Computed values

Br10La6Ru in P-1 was studied in r²SCAN+rVV10, where its calculated minimum direct band gap equals 0.42 eV.
When BiCu3S3 (P212121) is measured, the optical gap is 1.2 eV (direct forbidden Tauc fit, optical absorption). When BiCu3S3 (P212121) is measured, the smallest direct gap is 1.18 eV (film, 80 K, optical absorption onset). BiCu3S3 in P2_12_12_1 was studied in r2SCAN, where its calculated minimum direct band gap equals 1.14 eV and its calculated band gap with SOC equals 0.62 eV.
As measured, MgSc2Se4 (Fd-3m) has an optical gap of 2.3 eV (a weak edge, below a stronger one near 2.8 eV, at 295 K, from a Tauc plot of absorption, on a powder) and a band gap of 2.3 eV (powder, optical absorption). Within HSE06, spinel magnesium scandium selenide is found to have a calculated minimum direct band gap of 2.03 eV and a calculated band gap with SOC of 1.87 eV.
Cl6InNaNp in P-31c was studied in r²SCAN+U, where its calculated minimum direct band gap equals 1.60 eV and its calculated band gap with SOC equals 1.40 eV.